Calculated properties

Al2 Ba1 S6 Zr1 (space group I-42m) / HSE06@PBE / theoretical energy gap 1.42 eV
Bi2 Pd1 Pt2 Te2 (space group R3m) / r2SCAN+rVV10 / theoretical energy gap 0.00 eV
4H-SiC, at 4 GPa / r²SCAN / theoretical energy gap 2.62 eV; vs measured: SiC (4H polytype, P63mc) at ambient pressure: band gap 3.26 eV
F4 Mn1 Rb1 (space group P2_1/c) / r2SCAN+U / theoretical energy gap 2.06 eV
rock-salt KBr / DFT-LDA / theoretical energy gap 4.11 eV; vs measured: band gap 7.3 eV (threshold of recombination-luminescence excitation)
B1 C1 Mg2 (space group P6_3/mmc) / r²SCAN / theoretical energy gap 0.00 eV
Hg1 K2 Sn1 (space group Cmcm) / HSE / theoretical energy gap 0.26 eV
Be5 Ni6 Si4 (space group P-3m1) / GGA-PBEsol / theoretical energy gap 0.00 eV
rhombohedral Al4C3, start: r²SCAN / GW (G0W0 from r2SCAN) / theoretical energy gap 2.40 eV; vs measured: band gap 3.0 eV (approximate value)
C2 Cl2 N2 S2 Ti1 (space group P-1) / r2SCAN+D4 / theoretical energy gap 1.86 eV
Hf1 Se4 Sn1 (space group P-3m1) / GLLB-SC / theoretical energy gap 0.86 eV
Cs2V2F11 (space group I4/mmm) / r2SCAN+U / theoretical energy gap 0.00 eV
ScBiSb2 (space group R-3m) / r2SCAN+rVV10 / theoretical energy gap 0.00 eV
F1 N1 Sr2 (space group R-3m) / HSE / theoretical energy gap 2.59 eV
Al2 Fe3 Si4 (space group Cmcm) / r²SCAN / theoretical energy gap 0.00 eV
zinc-blende BeSe (space group F-43m) / DFT-LDA / theoretical energy gap 3.69 eV; vs measured: band gap 4.2 eV
half-Heusler VCoSn / LDA (VWN) / theoretical energy gap 0.62 eV
Si-I, (111) face, 6.3 Å thick hydrogen-passivated film / HSE / theoretical energy gap 2.14 eV; vs measured: bulk Si (adamantine, Fd-3m): band gap 1.12 eV (300 K)
CsCaAs (space group P4/nmm) / HSE / theoretical energy gap 2.29 eV
alpha-WO3 (space group P4/nmm) / r²SCAN (remark: doubtful) / theoretical energy gap 0.91 eV; vs measured: WO3 (P21/c): band gap 2.8 eV (n-type)
Al2 Ga1 N1 P2 (space group P3m1) / GGA-PBEsol (remark: doubtful: the gap is so narrow that the bands may be crossed or inverted) / theoretical energy gap 0.04 eV
Ca1 I3 K1 (space group R-3) / HSE / theoretical energy gap 5.30 eV
Cd1 Cs1 Sb1 (space group P6_3/mmc) / HSEsol / theoretical energy gap 0.73 eV
α-Ta2C, +3% [0001] uniaxial strain / GGA-PBE / theoretical energy gap 0.00 eV; vs measured: unstrained Ta2C (P-3m1): band gap 0 eV (a metal, no gap)